Within r2SCAN meta-GGA, BiCaSr (I4/mmm, No. 139) is found to have a mass density of 5.13 g/cc, an E_compound − E_competing phases of 98 meV atom⁻¹, a crystal binding energy relative to isolated atoms of 2.91 eV/atom and an electronic DOS g(EF) of 0.37 per eV per atom.
Within r2SCAN+D4, (NH2S2Cl)2(S2Cl2)(Cl2)2 (C2) is found to have an atomic volume of 22 Å^3/atom.
YGa2 (P6/mmm) was studied in PET-OMat-S (machine-learned potential), where its ΔHf equals -0.7 eV/atom. Experimentally, YGa2 (P6/mmm) has a formation enthalpy of -204.3 kJ/mol (powder, high-temperature direct synthesis calorimetry).
Within r2SCAN meta-GGA, Pt2RaSr (P-6m2, No. 187) is found to have a magnetic moment per atom of 0.0 μB per atom.
Within PET-OMat-S (machine-learned potential), Ta2RhAl5 (P4/mmm) is found to have a ΔHf of -0.3 eV/atom.
diamond (C) (pressurized to 9 GPa) was studied in DFT (PBEsol) (remark: without LO-TO splitting), where its maximum zone-center phonon frequency (no LO-TO splitting) equals 1331 cm^-1. Experimentally, C (diamond, Fd-3m) at ambient pressure has a highest zone-centre phonon of 1331 cm⁻¹ (Raman).
Within r2SCAN+rVV10, β-MnNaO2 is found to have a mass density of 4.30 g/cc, an E_compound − E_competing phases of 5 meV atom⁻¹ and a crystal binding energy relative to isolated atoms of 4.68 eV/atom. In the lab, it shows a density of 4.2 g/cm³ (β).
Within DFT-LDA, zinc-blende Si0.5Ge0.5 (F-43m, No. 216) is found to have an atomic volume of 21 Å^3/atom.
boron-doped silicon with a dopant concentration of 10^19.5 cm⁻³, grown at 1200 °C under a hydrogen partial pressure of 10^−2 bar and subsequently annealed at 475 °C was studied in VASP (PBEsol with hybrid band edges), where its log10 of the p-type carrier density in 1/cm³ equals 19.50, its log₁₀ solid solubility (cm⁻³) equals 19.95 and its supersaturation in energy terms equals -0.233 eV.
Within HSE06 hybrid DFT, ClH5NP (Pmn21, No. 31) is found to have a calculated lowest direct bandgap of 5.70 eV.
YAl3C3 (P63/mmc) was studied in r2SCAN meta-GGA, where its magnetic moment per atom equals 0.0 μB per atom.
Within DFT (PBEsol), δ′-NNb (P63/mmc, No. 194) (-2.4% isotropic strain within the (0001) plane) is found to have a strain along the (0001) plane normal of 1.340 %.
Cs3NiO6 (P-1, No. 2) was studied in r2SCAN+U, where its atomic volume equals 23 Å^3/atom.
AlCsO4Zr (R-3m, No. 166) was studied in a learned potential, which relaxed it where DFT didn't, where its MLIP-relaxed volume equals 22.11 Å^3/atom, its formation energy from geometry optimization with a machine learning interatomic potential alone equals -3.129 eV/atom and its energy above hull (E_hull) from relaxation with only a machine learning interatomic potential equals 166 meV atom⁻¹.
PNH3I3 (P1) was studied in optB86b-vdW, where its magnetic moment per atom equals 0.0 μB per atom.
β-HgS (F-43m) was studied in DFT-LDA, where its longitudinal wave velocity of the polycrystalline aggregate equals 3.357 km s⁻¹, its vt (polycrystal) equals 1.421 km s⁻¹ and its Debye temperature (elastic) equals 164.3 K. In the lab, HgS (cinnabar, P3121) shows a longitudinal speed of sound of 2.4 km/s and a transverse speed of sound of 1.27 km/s. In the lab, HgS (phase not stated) shows a Debye temperature of 152 K (calorimetric, extrapolated to 0 K).
CaF2-type NiSi2 (uniaxially strained by -2.25% along [001]) was studied in DFT (PBEsol), where its phonon contribution to the basal-plane electrical resistivity at room temperature equals 10.75 μΩ cm, its c-axis ρe-ph at room temperature equals 11.70 μΩ cm, its EPC constant λ equals 0.268 and its electron MFP at room temperature equals 13.51 nm. As measured, unstrained NiSi2 (Fm-3m) has a resistivity of 50 μΩ cm (295 K).
FeCoPt2 (Pmmn) was studied in r2SCAN+rVV10, where its atomic volume equals 13 Å^3/atom.
Rh2TiAl (I4/mmm) was studied in the RPA on formation and cohesion (on PBEsol's orbitals) (remark: from hcp Ti), where its formation energy in the random phase approximation equals -1.01 eV/atom.
CdSSeZn (P3m1, No. 156) (-1% isotropic strain within the (0001) plane) was studied in DFT (PBE), where its strain energy per atom equals 1.822 meV atom⁻¹ and its average in-plane stress (σxx + σyy)/2 (tensile > 0) equals -1.030 GPa.
Within r2SCAN meta-GGA, Cs3CuGe4 (Pmmn, No. 59) (temperature: 300) is found to have a τ_4ph⁻¹/τ_tot⁻¹ for heat-carrying modes (r2SCAN-BTE, T = 300 K) of 18 % and a phonon mean-free-path at a normalised accumulated thermal conductivity of 0.5 at room temperature (Peierls–Boltzmann equation, r²SCAN) of 5.6 nm.
AlCo4Nb2Si (P4/mmm, No. 123) was studied in r2SCAN meta-GGA, where its magnetic moment per atom equals 0.6 μB per atom.
C15 Fe2Hf (Fd-3m, No. 227) (double counting: fixed, kelvin: 600) was studied in PBEsol+DMFT at 600 K with a fixed double counting, where its minimum of the magnetic-ion character at the VBM and at the CBM (DMFT, 0 if gapless or if the gap is set by a wide band) equals 0.0 %.
Within rev-vdW-DF2, an atomically thin sheet of 1T-Se2Ti (2 layers thick) is found to have a cleaving energy of 0.4 J m-2.